First-principles data

| Formula | Symmetry | System | Functional | Remark | Result | experimental value |
|---|---|---|---|---|---|---|
| Gd<sub>2</sub>Cs<sub>3</sub>Br<sub>9</sub> | R-3c | - | r2SCAN+rVV10 | - | average atomic basin volume of cesium from Bader analysis 39.4 Å3; average atomic basin volume of gadolinium from Bader analysis 17.1 Å3; average atomic basin volume of bromine from Bader analysis 39.8 Å3 | - |
| iron chromium sulfide (FeCr<sub>2</sub>S<sub>4</sub>) | C2/m | under 6 GPa | PET-OMat-S (machine-learned potential) | without LO-TO splitting | ω<sub>max</sub>(Γ) 420 cm⁻¹ | FeCr2S4 (cubic spinel, Fd-3m) at ambient pressure: highest zone-centre phonon = 380 cm⁻¹ (single crystal, FIR reflectivity) |